First-principles data

Compound	Symmetry	measured	Theory	Remark	Result
alpha-Ti	-	C33 181 GPa (hcp), C44 46.7 GPa (hcp), C66 35 GPa (hcp)	PBE	-	c$_{33}$ 188 GPa; c$_{44}$ 44.1 GPa; c$_{66}$ 47.7 GPa
Nb4AlC3	P63/mmc	-	rVV10	-	c$_{33}$ 335 GPa; c$_{44}$ 157 GPa; c$_{66}$ 142 GPa
wurtzite InN	P6$_{3}$mc, hexagonal	InN (P63mc): C33 265 GPa (film, grazing-incidence inelastic x-ray scattering), C44 55 GPa (film, grazing-incidence inelastic x-ray scattering), C66 58 GPa (film, grazing-incidence inelastic x-ray scattering)	MS2	-	c$_{33}$ 216 GPa; c$_{44}$ 46.3 GPa; c$_{66}$ 52.2 GPa
lutetium copper germanide LuCuGe	P6$_{3}$mc, hexagonal	-	HSE06	-	c$_{33}$ 132.8 GPa; c$_{44}$ 79.66 GPa; Poisson's ratio (Voigt–Reuss–Hill average) 0.216; polycrystalline longitudinal elastic wave velocity v$_{l}$ 4.435 km s⁻¹; polycrystalline transverse sound velocity 2.668 km s⁻¹; elastic Debye temperature θ$_{D}$ 334.8 K
α-AlO(OH)	-	-	B3LYP	-	c$_{33}$ 238 GPa; c$_{44}$ 97.0 GPa; c$_{66}$ 122 GPa
VBrCl	P3m1	-	HSE06+D3(BJ)	not the ground state	c$_{33}$ 33.62 GPa; c$_{44}$ 9.55 GPa; largest single-site spin moment (m$_{max}$) 2.656 Bohr magnetons; Poisson's ratio (Voigt–Reuss–Hill average) 0.261
Mn$_{2}$SiO$_{4}$	Pnma, orthorhombic	-	LAK	-	c$_{33}$ 255 GPa; c$_{44}$ 50.6 GPa; c$_{66}$ 42.3 GPa
KHCl$_{2}$	R$\bar{3}$m, rhombohedral	-	PBEsol	-	c$_{33}$ 23.52 GPa; c$_{44}$ 1.32 GPa; Poisson's ratio (Voigt–Reuss–Hill average) 0.417; polycrystalline longitudinal elastic wave velocity v$_{l}$ 3.133 km s⁻¹; polycrystalline transverse sound velocity 1.184 km s⁻¹; elastic Debye temperature θ$_{D}$ 128.2 K
sursassite (Mn$_{2}$Al$_{3}$Si$_{3}$O$_{11}$(OH)$_{3}$)	-	-	revPBE+D3	D3 may have made this false	c$_{33}$ 269 GPa; c$_{44}$ 61.9 GPa; c$_{66}$ 86.5 GPa
copper indium aluminum selenide CuIn$_{4}$AlSe$_{8}$	P$\bar{4}$2m, tetragonal	-	PBEsol	-	c$_{33}$ 47.29 GPa; c$_{44}$ 24.99 GPa; Poisson's ratio (Voigt–Reuss–Hill average) 0.272; polycrystalline longitudinal elastic wave velocity v$_{l}$ 3.289 km s⁻¹; polycrystalline transverse sound velocity 1.841 km s⁻¹; elastic Debye temperature θ$_{D}$ 204.4 K
SrScAg2Ga2	P-3m1	-	PBEsol	-	c$_{33}$ 89.43 GPa; c$_{44}$ 23.39 GPa; Poisson's ratio (Voigt–Reuss–Hill average) 0.262; polycrystalline longitudinal elastic wave velocity v$_{l}$ 4.207 km s⁻¹; polycrystalline transverse sound velocity 2.389 km s⁻¹; elastic Debye temperature θ$_{D}$ 284.4 K
B20 CoSi	P213	C44 118.5 GPa (single crystal, 6.5 K, sound velocities)	rev-vdW-DF2	-	c$_{33}$ 370 GPa; c$_{44}$ 121 GPa; c$_{66}$ 121 GPa
Rb$_{4}$SeTe	R$\bar{3}$m, rhombohedral	-	PBEsol	-	c$_{33}$ 21.90 GPa; c$_{44}$ 6.80 GPa; Poisson's ratio (Voigt–Reuss–Hill average) 0.309; polycrystalline longitudinal elastic wave velocity v$_{l}$ 2.584 km s⁻¹; polycrystalline transverse sound velocity 1.360 km s⁻¹; elastic Debye temperature θ$_{D}$ 126.5 K
Tl$_{3}$AsSe$_{3}$	R3m, rhombohedral	C33 37.2 GPa (acoustic velocity), C44 8.15 GPa (acoustic velocity)	optB86b-vdW	-	c$_{33}$ 33.2 GPa; c$_{44}$ 7.9 GPa; c$_{66}$ 7.4 GPa
GePb2C2Sn	P3m1	-	PBEsol	-	c$_{33}$ 84.48 GPa; c$_{44}$ 3.21 GPa; Poisson's ratio (Voigt–Reuss–Hill average) 0.402
Sr6InAl	I4/mmm	-	PBEsol	-	c$_{33}$ 24.31 GPa; c$_{44}$ 14.02 GPa; Poisson's ratio (Voigt–Reuss–Hill average) 0.239; polycrystalline longitudinal elastic wave velocity v$_{l}$ 3.168 km s⁻¹; polycrystalline transverse sound velocity 1.855 km s⁻¹; elastic Debye temperature θ$_{D}$ 177.1 K